Computed values

| Compound | Space group | System | Theory | Remark | Result | experiment |
|---|---|---|---|---|---|---|
| (11-2)-oriented monoclinic As<sub>16</sub>Ca<sub>7</sub>Mn<sub>16</sub>Si surface | Cm | - | DFT (r2SCAN) | may be polar | surface energy 0.8 J/m2 | - |
| spinel CdCr<sub>2</sub>O<sub>4</sub> | Fd-3m | - | revPBE | the highest polar mode's | TO phonon at Γ 544 cm⁻¹ | - |
| tetragonal As<sub>4</sub>Cu<sub>2</sub>GeSn | I-4 | - | DFT (r2SCAN) | - | mean Bader charge (Cu) 0.22 e; mean Bader charge (Sn) 0.75 e; mean Bader charge (Ge) 0.45 e; mean Bader charge (As) -0.41 e | - |
| amorphous Ge18Sb11Si10Te61 | - | - | r2SCAN with HSE06's shift | a learned potential made the glass; this method failed a lab check: Tauc gap, between like materials | theoretical Tauc gap 0.781 eV | - |
| FrBaVSe4 | P21/m | - | r2SCAN+rVV10 | - | electrons per atom (filled shells, Ba 5p) 6.0; band centre from the valence band top (filled shells, Ba 5p) -12.57 eV; electrons per atom (filled shells, V 3d) 3.8; band centre from the valence band top (filled shells, V 3d) -2.27 eV; electrons per atom (filled shells, Se 4p) 4.8; band centre from the valence band top (filled shells, Se 4p) -1.90 eV | - |
| tetragonal In<sub>6</sub>Sc<sub>4</sub>TiZr | I4/mmm | - | DFT (PBEsol) | - | lowest optical phonon at the zone centre (negative if imaginary) 71.44 cm⁻¹ | - |
| tetragonal Sb<sub>3</sub>Ti<sub>2</sub>Zn | P-4m2 | - | DFT (r2SCAN) | - | states at the Fermi level 0.55 per eV per atom | - |
| Zr2MnCoIr2Al2 | P-4m2 | - | DFT (r2SCAN) | - | unscreened plasma energy of free electrons 2.47 eV; lowest plasmon 16.27 eV; sunlight absorbed by an opaque piece 53 %; daylight through a 10 nm film 28 %; width of hyperbolic range 0.00 eV; mean interband ε2 from 800 to 2500 nm 23 | - |
| monoclinic Cl<sub>6</sub>CoInK | C2 | - | r2SCAN+U+rVV10 shifted to the HSE06 gap | - | refractive index at long wavelengths 1.72; electronic permittivity 2.97; refractive index at 589 nm 1.75; birefringence at long wavelengths 0.024; birefringence at 589 nm 0.027; Abbe number 38 | - |
| W3Mo | Immm | - | DFT (r2SCAN) | - | superconducting temperature at other mu star (0.10) 0.00 K; superconducting temperature at other mu star (0.16) 0.00 K | - |
| monoclinic O<sub>5</sub>PuTi | C2/m | - | r2SCAN+U | - | formation energy -2.8 eV/atom | - |
| monoclinic OsSbTe | P2<sub>1</sub>/c | - | DFT (r2SCAN) | - | bulk over shear modulus 1.47; longitudinal sound speed 4.82 km/s; transverse sound speed 2.88 km/s; mean sound speed 3.19 km/s; Debye temperature 336 K; minimum lattice thermal conductivity 0.74 W/(m K) | - |
| CaZnOS | P63mc | O vacancy | hybrid DFT (HSE06) | further charges may be stable | transition level above valence band (+2/+1) 1.49 eV; transition level below conduction band (+2/+1) 2.55 eV; transition level above valence band (+1/0) 1.84 eV; transition level below conduction band (+1/0) 2.20 eV | - |
| tetragonal N<sub>5</sub>Nb<sub>4</sub> | I4/m | uniaxial strain ε = +1.5% along [100] | MACE-MPA-0 (machine-learned potential) | - | energy relative to the unstrained cell 1.920 meV/atom; uniaxial stress, positive in tension 3.534 GPa | - |
| tetragonal Ir<sub>5</sub>Ru<sub>3</sub> | P4/mmm | - | HISS | - | theoretical band gap 0.0 eV | - |
| amorphous TiO<sub>2</sub>–ZrO<sub>2</sub> (83 mol% TiO<sub>2</sub>, 17 mol% ZrO<sub>2</sub>) | - | - | r2SCAN+rVV10 | a learned potential made the glass | harmonic heat capacity (500 K) 0.755 J/(g K); harmonic heat capacity (600 K) 0.784 J/(g K) | - |
| orthorhombic AsLi<sub>2</sub>NaO<sub>4</sub> | Pmn2<sub>1</sub> | conduction-band electrons | r2SCAN+SOC | - | highest power factor over relaxation time (300 K) 3.0 ×10¹⁰ W/(m K² s); highest power factor over relaxation time (600 K) 8.3 ×10¹⁰ W/(m K² s); highest power factor over relaxation time (900 K) 15 ×10¹⁰ W/(m K² s) | - |
| Ca2ScGaTe5 | Cmc21 | - | hybrid DFT (HSE06) | - | theoretical band gap 1.3 eV | - |
| cubic FeTi | Pm-3m | - | optB86b-vdW | - | elastic constant C33 403 GPa; elastic constant C44 76.8 GPa; elastic constant C66 76.8 GPa | C44 = 74.9 GPa (B2 (CsCl type), ultrasonic resonance and velocity) |
| rhombohedral ordered Rb<sub>1.5</sub>Li<sub>1.5</sub>As | R-3m | - | r2SCAN+rVV10 shifted to the HSE06 gap | - | refractive index at 589 nm (across c) 2.92; refractive index at 589 nm (along c) 2.84 | - |
| hexagonal RuTe<sub>2</sub>Ti<sub>6</sub> | P-62m | - | DFT (r2SCAN) | - | reflectance (450 nm) 53 %; reflectance (550 nm) 52 %; reflectance (633 nm) 57 %; reflectance (650 nm) 58 % | - |
| tetragonal CdF<sub>8</sub>K<sub>5</sub> | I-4 | - | DFT (r2SCAN) | - | magnetisation 0.052 T; spin polarisation at Fermi level -99 % | - |
| MoO2Te | P-1 | - | r2SCAN+U | - | mean on site force constant (Mo) 286 N/m; mean on site force constant (O) 160 N/m; mean on site force constant (Te) 86 N/m | - |
| hexagonal ordered Ba<sub>0.5</sub>Ca<sub>0.5</sub>As | P-62m | free holes | HSE06+SOC | - | Seebeck coefficient at 900 K (doping 1e+18 per cm³) -224 μV/K; Seebeck coefficient at 900 K (doping 1e+19 per cm³) 41 μV/K; Seebeck coefficient at 900 K (doping 1e+20 per cm³) 224 μV/K; Seebeck coefficient at 900 K (doping 1e+21 per cm³) 95 μV/K | - |